Simulation summary

We ran HSE06 on ZnSb2O6 (P-31m) and found that its calculated band gap is 3.47 eV. Experiment gives ZnSb2O6 (P42/mnm) a band gap of 3.35 eV (powder, UV-vis diffuse reflectance).

We ran LDA on MnFePtPd (Imm2) and found that its calculated band gap is 0.00 eV.

We ran r2SCAN+rVV10 on FeIr4In3 (P4/mmm) and found that its calculated band gap is 0.00 eV.

We ran r²SCAN on V3Ni6Al (P21/m) and found that its calculated band gap is 0.00 eV.

When a SrPo(0 0 1) slab (Fm-3m) (16.9 Å film) is calculated with HISS+SOC, the calculated band gap is 1.81 eV.

When ordered Ag2CdSn0.5Ge0.5S4 (Pm) is calculated with SCAN, the calculated band gap is 0.80 eV.

We ran HSE06 on Cs2MgU2S6 (C2/m) and found that its calculated band gap is 2.32 eV.

We ran HSE06 on NdLuO3 (Pnma) (remark: 4f levels left out) and found that its calculated band gap is 6.17 eV.